Calculations on Sr2ZnBiSb (Cmc21) with HSE06 yield a computed band gap of 0.8 eV.
Calculations on AcBiRb2S4 (P2/m, No. 10) with HSE06 yield a computed band gap of 2.6 eV.
Calculations on CoIn2O6Sn (R3, No. 146) with HSE06 yield a computed band gap of 2.1 eV.
Calculations on Hf2LiIn (P4/mmm) with HISS yield a computed band gap of 0.0 eV.
Calculations on MgMn3Pd12 (P4/mmm, No. 123) with r2SCAN yield a computed band gap of 0.0 eV.
With r2SCAN+rVV10, we obtain for C18H12Cl2N2O4 (P-1, No. 2) a computed band gap of 1.0 eV.
Calculations on MgPb3SnS5 (R3m) with PBE0-1/3 yield a computed band gap of 1.4 eV.
Calculations on F4ITl (C2/c, No. 15) with HSE06 yield a computed band gap of 4.3 eV.
With HSE06, we obtain for CdZnSe2 (I-42d) a computed band gap of 1.8 eV. When CdZnSe2 (alloy, F-43m) is measured, the band gap is 2.1 eV (experimental value quoted from Adachi's 2009 compilation).
With HSEsol+SOC, we obtain for the (110) surface of Pb6S5Te (P2/m) (7.3 Å film) a computed band gap of 1.3 eV.
Calculations on ordered Hf0.5Zr0.5GeO4 (I-4m2, No. 119) (+3% (100) biaxial strain, out-of-plane dimension fixed) with r2SCAN+D3(BJ) yield a computed band gap of 4.6 eV.
Calculations on NbTe3Zr (C2/m, No. 12) with r2SCAN+rVV10 yield a computed band gap of 0.0 eV.